cubic FeVTe (F-43m)
functional: DFT (PBEsol)
largest atomic moment: 1.13 μB
magnetisation: 0.25 T
size of the spin polarisation at Fermi level: 99 %
lead of parallel spins over the best other order: 49 meV per magnetic atom

trigonal CdZnS2 (P3m1)
functional: PET-OMAD-S (machine-learned potential)
remark: without LO-TO splitting
highest zone-center phonon: 322 cm⁻¹

cubic Ti4Ta3V (Im-3m)
functional: DFT (r2SCAN)
largest atomic moment: 2.02 μB
magnetisation: 0.00 T
size of the spin polarisation at Fermi level: 0.0 %
lead of parallel spins over the best other order: -35 meV per magnetic atom

Cs2ThUSe6 (Fm-3m)
functional: r²SCAN+rVV10
formation energy: -1.55 eV per atom

KCuZrSe3 (Cmmm)
functional: DFT (r2SCAN)
electronic permittivity by r2SCAN: 8.47

monoclinic Li2CoCrS4 (C2/m)
functional: DFT (r2SCAN)
volume: 15.0 Å³ per atom

α-Ti (P63/mmc), -1.6% biaxial strain in the (0001) plane
functional: SevenNet-l3i5 (machine-learned potential)
remark: without LO-TO splitting
highest zone-center phonon: 103 cm⁻¹

hexagonal CsNbMoN4 (P6_3), temperature: 300
functional: Boltzmann equation in PET-OMAD, on a structure that the potential relaxed and DFT didn't
mean lattice thermal conductivity at 300 K by the Boltzmann equation in a learned potential: 1.65 W/(m K)
lattice thermal conductivity in its best direction at 300 K by the Boltzmann equation in a learned potential: 2.37 W/(m K)
lattice thermal conductivity in its worst direction at 300 K by the Boltzmann equation in a learned potential: 1.29 W/(m K)
ratio of the best direction's lattice thermal conductivity to the worst's at 300 K by the Boltzmann equation in a learned potential: 1.84
mean lattice thermal conductivity with one isotope of each element at 300 K by the Boltzmann equation in a learned potential: 1.68 W/(m K)
mean width of the phonons, as a share of their frequency, at 300 K by the Boltzmann equation in a learned potential: 5.9 %

Li2NiCrO4 (Imma)
functional: a test of r²SCAN's magnetic order (no splitting calculated)
mean altermagnetic splitting in HSE06: 0.000 eV

trigonal MgZnSe2 (P3m1), +1% biaxial strain in the (0001) plane
functional: DFT (LDA)
hole mass (harmonic mean over directions): 0.379 m_e

orthorhombic YAlC (Cmcm)
functional: r²SCAN+rVV10
highest plasma frequency of any direction: 4.66 eV
difference between the highest and the lowest plasma frequency: 2.30 eV

tetragonal RbAg5S3 (P4/nbm)
functional: r²SCAN+rVV10
density: 6.48 g/cm³
energy above competing phases: 16 meV/atom
cohesive energy: 3.24 eV/atom

tetragonal SnSb (I4mm)
functional: DFT (r2SCAN)
phonon-limited resistivity at 300 K: 11.1 μΩ cm
lab value: SnSb (phase not stated): resistivity 28.4 μΩ cm (298 K)

trigonal BaSr3Pt2 (P-3m1)
functional: DFT (r2SCAN)
magnetic moment: 0.00 μB per atom

tetragonal LuHfSn4 (I4_1md)
functional: DFT (r2SCAN)
volume: 23.8 Å³ per atom

tetragonal Li2BiSb (P4/mmm)
functional: r²SCAN, for the best-conducting or the mean polarisation
energy of the lowest plasmon for the best-conducting or the mean polarisation: 3.93 eV

Zr3AsSe3 (P3m1)
functional: DFT (r2SCAN)
formation energy: -1.43 eV per atom

monoclinic BaS2 (C2/c), neutral O interstitial, 24-atom cell
functional: HSE03
calculated widest gap near the Fermi level: 2.318 eV
calculated gap between filled and empty levels: 2.318 eV
lab value: BaS2 (C2/c): band gap 2.72 eV (nanostructure, diffuse reflectance)

tetragonal HfSiO4 (I4_1/amd)
functional: DFT (PBEsol)
shear modulus (Hill average): 111.0 GPa
Young's modulus (Hill average): 287.7 GPa
elastic constant C11: 441.3 GPa
elastic constant C12: 73.41 GPa
elastic constant C13: 152.9 GPa
elastic constant C33: 491.8 GPa
lab value: Young's modulus 297 GPa (powder, nanoindentation)

monoclinic Zr3TiNb2N6 (Pm), +2% uniaxial strain along [100]
functional: PET-OMAD-S (machine-learned potential)
volume: 11.0 Å³ per atom

3C-SiC, -2.4% biaxial strain in the (001) plane
functional: GFN1-xTB (tight binding)
energy relative to the unstrained cell: 14.65 meV/atom
mean in-plane stress, positive in tension: -8.827 GPa

zinc-blende InP, at 2 GPa
functional: DFT (PBEsol)
remark: without LO-TO splitting
highest zone-center phonon: 307 cm⁻¹
lab value: InP (F-43m): highest zone-centre phonon 304 cm⁻¹ (at room temperature, by Raman scattering, on a single crystal)

orthorhombic SnGeO4 (Cmmm), -3% uniaxial strain along [001]
functional: HSEsol
calculated band gap: 2.98 eV

ThCr2Si2-type KNi2Se2 (I4/mmm)
functional: DFT (r2SCAN)
magnetic moment: 0.47 μB per atom